DFT results

- C6H6BrCdNO3 [P-1]: r²SCAN+rVV10 mean electron effective mass 4.90 electron masses
- CaSnWO6 [P-31c], at 600 K: r2SCAN meta-GGA frequency below which heat is carried (50%) 55 cm-1, frequency below which heat is carried (90%) 193 cm-1
- Ni<sub>2</sub>AlP [P2<sub>1</sub>/c, No. 14]: r2SCAN meta-GGA electrons per atom (filled shells, Ni 3d) 8.8, band centre from the Fermi level (filled shells, Ni 3d) -2.85 eV, electrons per atom (filled shells, Al 3p) 2.2, band centre from the Fermi level (filled shells, Al 3p) -4.50 eV, electrons per atom (filled shells, P 3p) 3.7, band centre from the Fermi level (filled shells, P 3p) -5.36 eV
- Sr<sub>4</sub>GeBi [C2/c, No. 15]: r2SCAN meta-GGA field gradient Vzz (Ge) 12.9 ×10²¹ V/m², field gradient's asymmetry (Ge) 0.20, quadrupole coupling size (Ge) 61.2 MHz, highest NQR line (Ge) 10.2 MHz, field gradient Vzz (Bi) 15.7 ×10²¹ V/m², field gradient's asymmetry (Bi) 0.88
- RuSF<sub>2</sub> [P3<sub>1</sub>21, No. 152]: r²SCAN+rVV10 density 5.04 g/cm³, energy above competing phases 168 meV/atom, cohesive energy 4.21 eV/atom
- KCuZrF<sub>7</sub> [Cmcm, No. 63]: r2SCAN meta-GGA isochoric specific heat at 298 K 0.649 J/(g K)
- Sn<sub>2</sub>O(C<sub>4</sub>O<sub>4</sub>)·H<sub>2</sub>O [C2/m, No. 12]: r²SCAN+rVV10 volume 12.2 Å³ per atom [expt.: volume = 12.73 Å³/atom (diffraction)]
- Be2Sn2AsP3 [C2]: r²SCAN+rVV10 density 4.34 g/cm³, energy above competing phases 2 meV/atom, cohesive energy 3.84 eV/atom
- In<sub>6</sub>IrO<sub>12</sub> [R-3, No. 148]: r²SCAN and HSE06 static dielectric constant 23.8
- Nb2CuSn [P4/mmm]: r2SCAN meta-GGA volume 17.1 Å³ per atom
- La<sub>2</sub>WO<sub>6</sub> [P2<sub>1</sub>/c, No. 14]: r2SCAN meta-GGA cohesive energy with spin-orbit coupling 6.80 eV/atom
- AgIn<sub>2</sub>SbTe<sub>2</sub> [I-4m2, No. 119]: r²SCAN+rVV10 nearest neighbours (Ag–Te) 2.77 Å, nearest neighbours (In–Sb) 2.81 Å
- RbAlThS<sub>4</sub> [P2<sub>1</sub>/m, No. 11]: r²SCAN+rVV10 hole mass (along b) 0.27 m_e, hole mass (along a) 2.6 m_e, hole mass (normal to the ab plane) 20 m_e
- zinc-blende beryllium telluride, Sb incorporated on the Te sublattice: HSE06 hybrid DFT (remark: further charges may be stable) transition level above valence band (0/-1) 0.58 eV, transition level below conduction band (0/-1) 2.11 eV
- Ti<sub>3</sub>O [P-31c, No. 163]: r2SCAN meta-GGA mean Bader basin volume (Ti) 14.7 Å³, mean Bader basin volume (O) 10.0 Å³
- MgGaF<sub>5</sub> [C222<sub>1</sub>, No. 20]: r2SCAN meta-GGA largest shear thickness coupling k2 3.3 %, largest clamped film e31f 0.53 C/m², largest harvesting figure 5.0 GPa
- Sc<sub>11</sub>Ir<sub>4</sub> [Fm-3m, No. 225]: r2SCAN meta-GGA states at the Fermi level 0.85 per eV per atom
- Yb<sub>4</sub>Rh<sub>7</sub>Sb<sub>6</sub> [Im-3m, No. 229]: r2SCAN meta-GGA spin polarisation at Fermi level -67 %
- scandium monotelluride (ScTe) [P-6m2, No. 187]: r2SCAN meta-GGA (remark: without LO-TO splitting) highest zone-center phonon frequency 207 cm⁻¹
- SrBiO(BO<sub>3</sub>) [P2<sub>1</sub>/c, No. 14]: r2SCAN meta-GGA calculated band gap 3.96 eV
- La<sub>4</sub>RuGa<sub>3</sub> [Pmm2, No. 25]: r2SCAN meta-GGA mean Bader charge (La) 1.16 e, mean Bader charge (Ru) -1.29 e, mean Bader charge (Ga) -1.12 e
- CsCeCdSe<sub>3</sub> [Cmcm, No. 63], for T = 300 K: r²SCAN+rVV10 lattice thermal conductivity 1.1 W/(m K), isotopically pure lattice thermal conductivity 1.1 W/(m K), lattice thermal conductivity in 100 nm grains 0.93 W/(m K), lattice thermal diffusivity 0.92 mm²/s, isochoric heat capacity 1.23 MJ/(m³ K), heat capacity weighted anharmonic linewidth percent of frequency 2.1
- Cl4ILiPa [C2/m, No. 12]: r²SCAN+rVV10 net magnetic moment 0.00 μB per atom
- MgCdO2 [Cm], holes: HSE06 + SOC Seebeck coefficient at 300 K (doping 1e+18 per cm³) 686 μV/K, Seebeck coefficient at 300 K (doping 1e+19 per cm³) 488 μV/K, Seebeck coefficient at 300 K (doping 1e+20 per cm³) 291 μV/K, Seebeck coefficient at 300 K (doping 1e+21 per cm³) 105 μV/K
- β-BBO (barium borate): DFT (PBEsol) lowest optical phonon at the zone centre (negative if imaginary) 54.02 cm⁻¹, mean electronic relative permittivity 2.877, long-wavelength refractive index (mean over directions) 1.696, birefringence (extraordinary less ordinary index) -0.134 [expt.: refractive index = 1.66 (β, single crystal), size of the birefringence = 0.113 (β, single crystal, at 1014 nm)]
- I41/amd YSi2(103) on Ibam SiSe2(100): r²SCAN+rVV10 shortest distance across 3.06 Å, interface dipole 0.314 eV
- 1T-hafnium diselenide: r²SCAN + SOC (remark: The undoped crystal's own electrons and holes change the coefficient by 10 μV/K or more up to 10¹⁸ per cm³ at 600 K and up to 10¹⁹ at 900 K, and the second set's often at heavier doping and lower temperature too. Those values hang on the gap, and on giving electrons and holes the same relaxation time. r2SCAN usually makes a gap too narrow. HSE06 gives these bands a gap of 0.96 eV) undoped conductivity over relaxation time (a, 600 K) 0.029 ×10¹⁸ per Ω m s, undoped conductivity over relaxation time (a, 900 K) 0.44 ×10¹⁸ per Ω m s, undoped conductivity over relaxation time (c, 600 K) 0.012 ×10¹⁸ per Ω m s, undoped conductivity over relaxation time (c, 900 K) 0.17 ×10¹⁸ per Ω m s
- CaSc2ZrO6 [R3]: r2SCAN meta-GGA lowest optical phonon at the zone centre (negative if imaginary) 176.1 cm⁻¹, mean electronic relative permittivity 4.173, long-wavelength refractive index (mean over directions) 2.043, birefringence (extraordinary less ordinary index) -0.067
- Mg3Nb2O8 [Cmce], (010) surface, ending in half a plane of MgO2 over 2 O, from the bulk band edges: r2SCAN meta-GGA surface electron affinity 2.71 eV
- V<sub>6</sub>AlSn [Pm-3, No. 200]: r2SCAN meta-GGA log moment slope with log volume 2.74, hydrostatic bulk modulus 121 GPa
- C12H18Br2N2O2 [P-1]: r²SCAN+rVV10 shifted to the HSE06 gap calculated onset above band gap 0.01 eV, onset of direct absorption at 10 per μm 2.86 eV, direct absorption at 589 nm 0.00 per μm, efficiency of an ideal solar cell 0.5 μm thick by direct absorption 8.2 %
- MgHgO2 [R-3m], -1% uniaxial strain along [1-100]: SCAN+rVV10 volume 13.0 Å³ per atom